We ran r²SCAN with HSE06 band edges on F vacancy in CsAu2F7 in C2/c (site 8f at 0.13 0.03 0.05, in the growth that favours it most) and found that its formation energy with Fermi level at valence band top (charge +1) is -0.73 eV, its formation energy with Fermi level at valence band top (charge 0) is 0.97 eV and its formation energy with Fermi level at valence band top (charge -1) is 4.13 eV.
When PaNaOS2 in Cmcm is calculated with r2SCAN, the field gradient Vzz (Na) is 1.60 ×10²¹ V/m², the field gradient's asymmetry (Na) is 0.31, the quadrupole coupling size (Na) is 4.02 MHz, the highest NQR line (Na) is 2.04 MHz, the field gradient Vzz (Pa) is -56.8 ×10²¹ V/m² and the field gradient's asymmetry (Pa) is 0.29.
We ran r²SCAN+U on WMoO4 in Cmmm and found that its gap slope with pressure is -17.9 meV/GPa, its calculated gap slope with log volume is 4.10 eV, its calculated least direct gap slope with log volume is 3.89 eV, its log moment slope with log volume is 0.12 and its hydrostatic bulk modulus is 229 GPa.
We ran r2SCAN on Cr4CoAgSe8 in F-43m and found that its shear modulus is 22.7 GPa, its Young's modulus is 61.8 GPa, its Poisson ratio is 0.36, its density is 5.68 g/cm³, its hydrostatic bulk modulus is 73.7 GPa and its universal anisotropy index is 0.04.
We ran rev-vdW-DF2 on Au2BaO4 in I4_1/a and found that its volume is 15.4 Å³/atom. As measured, it has a volume of 15.14 Å³/atom (diffraction).
When silicon tetrabromide (SiBr4) in I-43m is calculated with rev-vdW-DF2, the calculated band gap is 3.81 eV.
We ran r2SCAN on Pd6Ba2SbAs in R-3m (remark: metallic, and in good metals electrons carry most of the heat) and found that its bulk over shear modulus is 3.80, its longitudinal sound speed is 3.79 km/s, its transverse sound speed is 1.67 km/s, its mean sound speed is 1.89 km/s, its Debye temperature is 198 K and its minimum lattice thermal conductivity is 0.49 W/(m K).
We ran GAM on Ga2Cu4MnHf in P4/mmm and found that its density of states within about 0.4 eV of the Fermi level is 0.300 states/eV per atom, its spin polarisation near the Fermi level is 5.49 % and its largest spin moment on one atom is 3.898 μB.